Simulation summary

cubic perovskite SrSiO3; r2SCAN meta-GGA; calculated widest DOS gap near the Fermi level EF: 3.676 eV; calculated ε(lowest unoccupied) − ε(highest occupied): 3.676 eV
Ti3V3Si2B (P-62m); r2SCAN meta-GGA; mass density: 4.98 g/cc; energy above the convex hull of competing phases: 39 meV per atom; cohesive energy: 5.50 eV atom⁻¹; density of states at the Fermi level: 0.62 per eV per atom
monoclinic TcMg2LiN4 (Pc, monoclinic); an independent-particle absorption spectrum (r²SCAN, shifted to HSE06's gap); optical anisotropy Δn (589 nm): 0.058; refractive index at 589 nm: 2.59; calculated energy of the absorption threshold above the fundamental gap: 0.11 eV
tetragonal SnGe4Te5 (I4/mmm, tetragonal); r²SCAN+rVV10; mass density: 6.35 g/cc; cohesive energy: 3.28 eV atom⁻¹; density of states at the Fermi level: 0.02 per eV per atom
fcc Ir; rev-vdW-DF2; average DOS within approximately ±0.2 eV of the Fermi level: 0.948 states/eV per atom; Fermi-surface average of vF: 7.676 10⁵ m/s; direction-averaged ωp: 10.48 eV; (ρλ)_avg over directions: 3.717 10⁻¹⁶ Ω m²; vs expt.: Ir (Fm-3m): product of resistivity and mean free path 3.8 10⁻¹⁶ Ω m² (film, 295 K, by Fuchs' model, Fuchs-Sondheimer fit of resistivity against thickness)
cristobalite-type BAsO4 (I-4); r2SCAN meta-GGA; ω_max(Γ) without LO-TO splitting: 980 1/cm; wavenumber of the most intense Raman band in the 120–400 cm⁻¹ region: 216 1/cm; Raman scattering efficiency of the strongest peak in the 120–400 cm⁻¹ range: 36.0 10⁻⁹ per cm and steradian; total Raman efficiency S_tot in the 120–400 cm⁻¹ window without LO lines: 49.8 10⁻⁹ per cm and steradian; integrated intensity of the strongest Raman peak between 120 and 400 cm⁻¹ relative to the whole spectrum: 8 %
orthorhombic Fe2OF4 (I222, orthorhombic); r²SCAN+U; mass density: 2.74 g/cc
tetragonal TaZrHf2N4 (I-4m2, tetragonal); DFT (PBEsol); mass density: 12.66 g/cc; mean distance to the closest neighbouring atom: 2.231 Å; unit cell dimension a: 4.480 Å; length of lattice vector c: 8.958 Å; average nearest-neighbor distance at the 6-coordinate Ta site: 2.240 Å
hexagonal PtV2C (P63/mmc, hexagonal); r2SCAN meta-GGA; mean atomic volume: 11.7 A^3/atom
cubic GaSc3O (Pm-3m, cubic); r2SCAN meta-GGA; heat of formation: -1.64 eV atom⁻¹
cubic PbSn3Se4 (Pm-3m, cubic); PET-OMAD-S (machine-learned potential); incompressibility: 49 GPa
cubic CrNiF6 (Fm-3m, cubic); r²SCAN+U; maximum local moment m_max: 1.75 μ_B; spontaneous magnetization: 0.42 T; energy change from FM to the most stable non-FM ordering: 11 meV per magnetic atom